Computed values

Calculations on CNd5Si3 in P63/mcm with r2SCAN meta-GGA yield an electron occupation of the 5d subshell per neodymium atom of 2.0, an electron occupation of the 3p subshell per silicon atom of 3.1, a Si 3p-band center vs. EF (occupied states) of -1.37 eV, an electron occupation of the 2p subshell per carbon atom of 3.1 and a C 2p-band center vs. EF (occupied states) of -1.36 eV.
Calculations on ClI2Pr in Cmcm with r²SCAN+rVV10 yield an average volume per atom of 35.4 Å³ per atom.
Calculations on GeNbNi (100) in Pnma (12.5 Å film) with HSE06 hybrid DFT yield a N(E) within ~0.2 eV of EF of 0.554 states/eV per atom.
With r²SCAN+SOC, we obtain for Mo2S6W in P3m1 (remark: The undoped crystal's own electrons and holes change the coefficient by 10 μV/K or more up to 10¹⁸ per cm³ at 900 K, and the second set's often at heavier doping and lower temperature too. Those values hang on the gap, and on giving electrons and holes the same relaxation time. r2SCAN usually makes a gap too narrow. HSE06 gives these bands a gap of 1.45 eV) a thermopower of the undoped material at 600 K assuming DOS-proportional scattering of 659 μV K⁻¹ and a thermopower of the undoped material at 900 K assuming DOS-proportional scattering of 478 μV K⁻¹.
With r²SCAN+U+rVV10, we obtain for C12H18MnO14S2 in P-1 a density-of-states mass of conduction electrons of 3.9 m_0, a conduction-band effective DOS at room temperature of 2e+20 cm⁻³, a splitting between the lowest CB and the next like-spin CB of 0.29 eV, an absolute energy difference between the majority- and minority-spin conduction band edges of 0.00 eV, a hole DOS mass mdh of 13 m_0 and an effective density of states for holes at room temperature of 1.2e+21 cm⁻³.
Calculations on AlAs2LiRb2 in P-4m2 with HSE06+D3 yield a magnetization M of 0.00 μB/atom.
With r2SCAN meta-GGA, we obtain for CuGaY in C2/m (remark: metallic, and in good metals electrons carry most of the heat) a B/G of 1.73, a longitudinal wave velocity of 4.87 km/s, a transverse elastic wave velocity vt of 2.78 km/s, a Debye-averaged speed of sound of 3.09 km/s, a Debye temperature (ΘD) of 346 K and a κL,min of 0.82 W/(m K).
In experiments on unstrained NiO3Ti (R-3), the saturation moment per atom is 0.446 μB (in a saturating field, 1.5 K, pulsed-field magnetisation). Calculations on ilmenite NiO3Ti (+4.5% uniaxial strain along [1-100]) with AM05+U (remark: not the ground state) yield a magnetization M of 0.40 μB/atom.
Calculations on AlCr2O6V in R3 with r²SCAN+U yield an effective density of states for holes at room temperature of 1e+21 cm⁻³, an E(VB) − E(VB−1) in the spin channel of the valence-band maximum of 0.02 eV and an absolute energy difference between the majority- and minority-spin VBMs of 1.07 eV.
Calculations on Al3MoRu2 in P4/mmm (on the lattice of Ti3MoRu2) with HSE06 hybrid DFT yield a calculated bandgap of 0.00 eV.
With r2SCAN meta-GGA, we obtain for Mg2SnZn2 in Cmmm a colour parameter L* of 90, a redness (a*) of -2, a b* of 0.00 and a C* of 2.
With r²SCANh, we obtain for O4PoTi in Pnna a high-frequency dielectric constant ε∞ of 6.22, a lowest optical phonon frequency at Γ of 37 cm-1 and a wavenumber of the highest vibrational mode at the Brillouin zone center with TO–LO splitting of 785 cm-1.
Calculations on O6Pt3Sr in Cmmm with BEEF-vdW (remark: doubtful: it includes the strain energy of another functional's geometry) yield a formation energy of -1.03 eV per atom.
With DFT-LDA, we obtain for IrRhIn4 in P4/mmm a calculated bandgap of 0.00 eV.
With HSE06 hybrid DFT, we obtain for Ag2F6Hf in P-62m a calculated minimum direct band gap of 4.59 eV, a calculated Eg (with SOC) of 4.34 eV and a calculated SOC-corrected minimum direct gap of 4.38 eV.
Calculations on an aluminum-for-silicon substitution (Al_Si) in SSiTe in P21/c with r²SCAN+rVV10, against HSE06's band edges yield an acceptor ionization energy of 0.84 eV and a depth of the deepest CTL from the closest band edge of 0.84 eV.
Calculations on As3CoMn3Rh2 in Amm2 with r2SCAN meta-GGA yield a calculated bandgap of 0.00 eV.
Calculations on a magnesium-for-yttrium substitution (Mg_Y) in CuS2Y in Pnma (in the growth that favours it most) with r²SCAN with HSE06 band edges (remark: further charges may be stable) yield a defect formation energy with EF halfway between the VBM and CBM of 0.10 eV.
Calculations on In4LaNi in Pmma with r2SCAN meta-GGA yield a g(EF) of 0.60 per eV per atom.
Calculations on B2CaO6Zr in R-3 with a hybrid's calculation of manganese's light (HSE06 ΔSCF on r²SCAN+U's structure, scaled to measurement) yield an emission energy Eem of Mn²⁺ of 2.294 eV.
Calculations on Au2PtSc in I-4m2 with r2SCAN meta-GGA yield an electron occupation of the 3d subshell per scandium atom of 1.9, a Sc 3d-band center vs. EF (occupied states) of -3.13 eV, an electron occupation of the 5d subshell per platinum atom of 9.1, a Pt 5d-band center vs. EF (occupied states) of -3.24 eV, an electron occupation of the 5d subshell per gold atom of 9.6 and an Au 5d-band center vs. EF (occupied states) of -5.18 eV.
Calculations on IrPtSi4Y2 in Amm2 with r2SCAN meta-GGA (remark: metallic, and in good metals electrons carry most of the heat) yield a B/G of 2.56, a longitudinal wave velocity of 5.21 km/s, a transverse elastic wave velocity vt of 2.64 km/s, a Debye-averaged speed of sound of 2.96 km/s, a Debye temperature (ΘD) of 336 K and a κL,min of 0.85 W/(m K).
With HSEsol, we obtain for BLiMgN2 (100) in I-4m2 (7.6 Å film) a calculated bandgap of 3.59 eV.
With r2SCAN meta-GGA, we obtain for BiCY2 in P63/mmc a resistivity × MFP, worst axis of 225 ×10⁻¹⁶ Ω m².
Calculations on P-4m2 AlGaAs2(001) [zincblende (100)] on Pnma Sr2Si(001) with r²SCAN+rVV10 yield a work of separation W_sep of 1.56 J m-2, a shortest distance across the interface of 2.26 angstrom and an interface dipole potential of 1.88 eV.
Calculations on Ru2VZn in P4/mmm with r2SCAN meta-GGA yield an average volume per atom of 13.3 Å³ per atom.
With r2SCAN meta-GGA, we obtain for Al3GeN in Pm-3m (at 12 GPa) a N(E) within ~0.2 eV of EF of 0.273 states/eV per atom.
Calculations on AuGa2Ni3 in P4/mmm with r2SCAN meta-GGA yield a formation energy of -0.25 eV per atom.
Calculations on Ag(111)/fluorite-structured PbF2(111) with r²SCAN+rVV10 (remark: this method failed a lab check: a work of adhesion's change between two substrates) yield a work of separation W_sep of 0.56 J m-2, an interfacial work of adhesion (bounded above by 2γ of the metal) of 0.56 J m-2 and a wetting angle of 123 degrees.
With r²SCAN with HSE06 band edges, we obtain for a lead-for-bismuth substitution (Pb_Bi) in BiO4V in Pbcn (in the growth that favours it most) an energy of formation for net charge 0 with the electron chemical potential at the VBM of 1.49 eV and an energy of formation for net charge -1 with the electron chemical potential at the VBM of 2.27 eV.
Calculations on AgPt3Sn6 in I4/mmm with r2SCAN meta-GGA yield an average volume per atom of 21.7 Å³ per atom.
Calculations on Sc4Pd15Bi in P4/mmm with r2SCAN meta-GGA yield a mean Sc Bader volume of 9.9 Å^3, a mean Pd Bader volume of 17.4 Å^3 and a mean Bi Bader volume of 18.3 Å^3.